DFT results

Formula	Space group	observed	Method	Result
La2Y4Li5Cu	#139	-	SevenNet-l3i5 (machine-learned potential)	shear modulus (Hill average) 9.86 GPa; Young's modulus (Hill average) 26.90 GPa; elastic constant C11 49.71 GPa; elastic constant C12 26.09 GPa; elastic constant C13 27.71 GPa; elastic constant C33 38.27 GPa
YTaO4	#12	YTaO4 (P2/c): Young's modulus 182 GPa (film, nanoindentation)	PET-OMat-S+D3(BJ) (machine-learned potential)	shear modulus (Hill average) 37.97 GPa; Young's modulus (Hill average) 105.2 GPa; Poisson's ratio (Hill average) 0.385; longitudinal speed of sound in a polycrystal 5.803 km/s; transverse speed of sound in a polycrystal 2.510 km/s; elastic Debye temperature 339.8 K
Ti3Ir2PdZnIn2	#38	-	MACE-MPA-0 (machine-learned potential)	shear modulus (Hill average) 46.46 GPa; Young's modulus (Hill average) 125.3 GPa; Poisson's ratio (Hill average) 0.349; longitudinal speed of sound in a polycrystal 4.405 km/s; transverse speed of sound in a polycrystal 2.121 km/s; elastic Debye temperature 278.2 K
MgLa2Cu3Al4	#115	-	hybrid DFT (HSE06)	shear modulus (Hill average) 36.17 GPa; Young's modulus (Hill average) 93.12 GPa; elastic constant C11 108.6 GPa; elastic constant C12 57.09 GPa; elastic constant C13 57.41 GPa; elastic constant C33 96.59 GPa
Ni2PtAl3	#156	-	MACE-MPA-0 (machine-learned potential)	shear modulus (Hill average) 50.10 GPa; Young's modulus (Hill average) 134.2 GPa; elastic constant C11 178.7 GPa; elastic constant C12 105.7 GPa; elastic constant C13 99.61 GPa; elastic constant C33 316.4 GPa
Rh4AuCd3	#123	-	PET-OMat-S (machine-learned potential)	shear modulus (Hill average) 37.89 GPa; Young's modulus (Hill average) 104.5 GPa; elastic constant C11 245.2 GPa; elastic constant C12 48.89 GPa; elastic constant C13 139.0 GPa; elastic constant C33 155.8 GPa
Ga5AlP4Sb2	P3m1	-	PET-OMAD-S (machine-learned potential)	shear modulus (Hill average) 31.70 GPa; Young's modulus (Hill average) 81.86 GPa; elastic constant C11 107.6 GPa; elastic constant C12 47.96 GPa; elastic constant C13 35.60 GPa; elastic constant C33 135.8 GPa
Cs2InCl5	#123	-	DFT (PBEsol)	shear modulus (Hill average) 6.32 GPa; Young's modulus (Hill average) 16.11 GPa; elastic constant C11 20.17 GPa; elastic constant C12 2.07 GPa; elastic constant C13 6.39 GPa
ordered Hg0.5Zn0.5Te	#186	-	DFT (r2SCAN)	shear modulus (Hill average) 18.22 GPa; Young's modulus (Hill average) 48.00 GPa; elastic constant C11 67.34 GPa; elastic constant C12 32.85 GPa; elastic constant C13 27.62 GPa
Cd2Al2Se3Te2	#164	-	rVV10	shear modulus (Hill average) 16.18 GPa; Young's modulus (Hill average) 41.97 GPa; elastic constant C11 70.18 GPa; elastic constant C12 29.25 GPa; elastic constant C13 16.86 GPa
InAlGaP3	#8	-	PET-OMAD-S (machine-learned potential)	shear modulus (Hill average) 34.06 GPa; Young's modulus (Hill average) 87.47 GPa; highest zone-centre vibration of the computed cell 454.7 cm⁻¹; energy of mixing from InGa2P3 and InAl2P3 in the C2/m structure -2.426 meV/atom; Poisson's ratio (Hill average) 0.284; Vickers hardness (empirical estimate) 5.143 GPa
Co5CuIn6	#65	-	SevenNet-0 (machine-learned potential)	shear modulus (Hill average) 19.99 GPa; Young's modulus (Hill average) 56.89 GPa; Poisson's ratio (Hill average) 0.423; longitudinal speed of sound in a polycrystal 4.007 km/s; transverse speed of sound in a polycrystal 1.465 km/s; elastic Debye temperature 198.4 K
Sc3CuO	#63	-	MACE-MPA-0 (machine-learned potential)	shear modulus (Hill average) 38.41 GPa; Young's modulus (Hill average) 101.9 GPa; Poisson's ratio (Hill average) 0.327; longitudinal speed of sound in a polycrystal 5.836 km/s; transverse speed of sound in a polycrystal 2.958 km/s; elastic Debye temperature 390.0 K
ZrOs2Sn	Fm-3m	-	DFT-LDA	shear modulus (Hill average) 120.0 GPa; Young's modulus (Hill average) 309.9 GPa; elastic constant C11 394.3 GPa; elastic constant C12 173.7 GPa; elastic constant C44 126.9 GPa
InGaAl4P6	P1	-	GFN1-xTB (tight binding)	shear modulus (Hill average) 34.89 GPa; Young's modulus (Hill average) 89.80 GPa; highest zone-centre vibration of the computed cell 399.0 cm⁻¹; energy of mixing from InAl2P3 and GaAl2P3 in the Cc structure -15.69 meV/atom; Poisson's ratio (Hill average) 0.287; Vickers hardness (empirical estimate) 5.268 GPa
CuHg2InTe4	#8	-	DFT (PBEsol)	shear modulus (Hill average) 16.13 GPa; Young's modulus (Hill average) 43.14 GPa; Poisson's ratio (Hill average) 0.337; longitudinal speed of sound in a polycrystal 3.041 km/s; transverse speed of sound in a polycrystal 1.508 km/s; elastic Debye temperature 158.9 K